Formula & Space group & System & Functional & Remark & Result & expt. \\
\hline
Rb2HgO & Cm, no. 8 & - & r2SCAN+rVV10 & - & calculated least direct gap with spin-orbit coupling 1.36 eV & - \\
TlF & P4/nmm, no. 129 & - & r2SCAN+rVV10 & - & calculated layer band gap 3.99 eV; calculated layer least direct gap 4.04 eV; calculated layer band gap with spin-orbit coupling 3.81 eV & - \\
Mg5Ir6Al & Immm, no. 71 & - & MACE-MPA-0 (machine-learned potential) & - & bulk modulus 160 GPa & - \\
TiSn2S3Se3 & R3, no. 146 & - & rVV10 & - & lowest optical phonon at the zone centre (negative if imaginary) 51.15 cm⁻¹ & - \\
B3P2Sb & P3m1, no. 156 & under biaxial strain of -0.75% in the (0001) plane & PBEsol & doubtful: the gap is so narrow that the bands may be crossed or inverted & calculated smallest direct gap 1.667 eV & - \\
Sc2HfRh3 & P4/mmm, no. 123 & - & r²SCAN & - & reflectance (450 nm) 31 %; reflectance (550 nm) 37 %; reflectance (633 nm) 51 %; reflectance (650 nm) 53 % & - \\
Hf4MnPd15 & P4/mmm, no. 123 & - & r²SCAN & - & energy of formation -0.8 eV per atom & - \\
Rb2CrPu3O12 & C2/m, no. 12 & - & r²SCAN & - & electron density of states mass 2.1 m_e; effective density of conduction states at 300 K 7.8e+19 per cm³; distance to the next conduction band of its spin 0.08 eV; distance to the conduction bottom of the other spin 0.71 eV; hole mass 4.0 m_e; hole density of states mass 3.1 m_e & - \\
Cu2BeSiS4 & I-42m & - & HSE06 & - & least vertical distance from the electrons' band to the next, near its edge, in HSE06, up to 5 eV 0.05 eV & - \\
NaB3O3(OH)4 & C2/c & - & r²SCAN & - & field gradient Vzz (Na) 0.45 ×10²¹ V/m²; field gradient's asymmetry (Na) 0.72; quadrupole coupling size (Na) 1.14 MHz; highest NQR line (Na) 0.619 MHz & - \\
MgHfZnCd & I4/mmm & - & PBEsol & - & density of states within about 0.4 eV of the Fermi level 0.397 states/eV per atom; energy relative to the Pmmm order -21.46 meV/atom & - \\
V2MnFe & P4/mmm, no. 123 & - & r²SCAN & - & shear modulus 97.0 GPa; Young's modulus 225 GPa; Poisson ratio 0.16; density 6.67 g/cm³; hydrostatic bulk modulus 111 GPa; universal anisotropy index 0.00 & - \\
InGaO2 & R32 & - & r2SCAN+rVV10 & - & density 6.17 g/cm³; energy above competing phases 178 meV/atom; cohesive energy 4.41 eV/atom & - \\
Zr3Al & Pmmn, no. 59 & - & r²SCAN & - & states at the Fermi level per eV per atom of its element (Zr 4d) 0.84; states at the Fermi level per eV per atom of its element (Al 3p) 0.31 & - \\
Na2BaGeTe4 & I-42m, no. 121 & - & r2SCAN+rVV10 & - & electron density of states mass 0.32 m_e; effective density of conduction states at 300 K 4.5e+18 per cm³; distance to the next conduction band 2.29 eV; hole mass 0.63 m_e; hole density of states mass 0.68 m_e; effective density of valence states at 300 K 1.4e+19 per cm³ & - \\
Mg2InGa4 & I4/mmm, no. 139 & - & r²SCAN & - & ratio of the second-greatest to the greatest of the three principal plasma energies 1; share of sunlight that a flat surface absorbs 31 %; transmittance of daylight through a film 10 nm thick 9 %; plasmonic quality −ε1/ε2 at 300 nm 1.85; reflectance at 300 nm 78 %; contrast of the reflectance between polarisations at 300 nm 3 points & - \\
CNCl & Pmmn, no. 59 & (210) surface plane & r2SCAN+rVV10 & - & surface energy 0.1 J/m² & - \\
Sr3LaCo2Ta2O12 & Pm, no. 6 & - & r2SCAN+U shifted to the HSE06 gap & - & refractive index at long wavelengths 2.14; electronic permittivity 4.59; refractive index at 589 nm 2.26; birefringence at long wavelengths 0.125; birefringence at 589 nm 0.247; onset of direct absorption at 1 per μm 2.38 eV & - \\
CdNpTiO6 & P-31c, no. 163 & - & r2SCAN+U & - & energy of formation -2.7 eV per atom & - \\
Ta2Fe3Ge & P63/mmc, no. 194 & double counting: fixed, bands: pbesol, kelvin: 600 & PBEsol+DMFT at 600 K with a fixed double counting & - & magnetic ions' share of the states at the poorer edge of the gap by DMFT, taken as 0 if there is no gap or a wide band sets it 0.00 % & - \\
ZnGa2Te3S & P1 & holes & HSE06+SOC & - & Seebeck coefficient at 300 K (doping 1e+18 per cm³) 414 μV/K; Seebeck coefficient at 300 K (doping 1e+19 per cm³) 227 μV/K; Seebeck coefficient at 300 K (doping 1e+20 per cm³) 98 μV/K; Seebeck coefficient at 300 K (doping 1e+21 per cm³) 53 μV/K & - \\
BaPtBi2 & Cmcm, no. 63 & - & r2SCAN+rVV10 & - & mean Bader basin volume (Ba) 29.0 Å³; mean Bader basin volume (Pt) 27.1 Å³; mean Bader basin volume (Bi) 33.0 Å³ & - \\
RbNa4Ag3F12 & Im-3, no. 204 & - & r²SCAN & - & field gradient Vzz (Rb) 0.00 ×10²¹ V/m²; field gradient Vzz (Na) 0.47 ×10²¹ V/m²; field gradient's asymmetry (Na) 0.00; quadrupole coupling size (Na) 1.19 MHz; highest NQR line (Na) 0.594 MHz; field gradient Vzz (Ag) -9.61 ×10²¹ V/m² & - \\
KGd(CO3)2 & C2/c, no. 15 & - & r2SCAN+U, at the ground state's structure & - & estimated depth of Ce³⁺'s 5d level below the conduction band 0.53 eV & - \\
Nb4MoRh & P2/m & - & r²SCAN & - & interband ε2 (3 eV) 19; interband ε2 (5 eV) 16 & - \\
ordered Zr0.5Ti0.5Rh & Cmcm, no. 63 & - & r²SCAN & metallic, and in good metals electrons carry most of the heat & bulk over shear modulus 3.17; longitudinal sound speed 5.49 km/s; transverse sound speed 2.59 km/s; mean sound speed 2.91 km/s; Debye temperature 341 K; minimum lattice thermal conductivity 0.92 W/(m K) & - \\
C54 TiSi2 & Fddd, no. 70 & - & r²SCAN & - & bulk modulus 149 GPa & bulk modulus = 148.9 GPa (single crystal, Hill average of Nakamura's measured elastic constants) \\
CrB-type VB & Cmcm, no. 63 & dilute solid solution of copper & r²SCAN & it replaces V & heat of solution at saturation 2.12 eV; change of volume 0.3 Å³ per solute atom & - \\
ordered Hf0.2Zr0.8Co & P4/mmm, no. 123 & - & r²SCAN & - & resistivity times mean free path along worst axis 16.1 ×10⁻¹⁶ Ω m²; spin polarisation of current 53 % & - \\
Cu2Au2In & C2/m, no. 12 & - & r²SCAN & - & electrons per atom (filled shells, Cu 3d) 9.8; band centre from the Fermi level (filled shells, Cu 3d) -2.74 eV; electrons per atom (filled shells, Au 5d) 9.7; band centre from the Fermi level (filled shells, Au 5d) -5.05 eV; electrons per atom (filled shells, In 5s) 1.3; band centre from the Fermi level (filled shells, In 5s) -6.40 eV & - \\
ZnAs2 & P43212, no. 96 & - & HSE06 & - & calculated band gap 1.7 eV & ZnAs2 (P21/c): band gap = 0.98 eV (300 K, exciton line in transmission plus binding energy) \\
KBa3US6 & R-3c, no. 167 & - & r2SCAN+rVV10 & - & energy above hull 0.0 meV/atom; cohesive energy 5.08 eV/atom; density 4.60 g/cm³; formation energy with spin-orbit coupling -2.172 eV/atom & - \\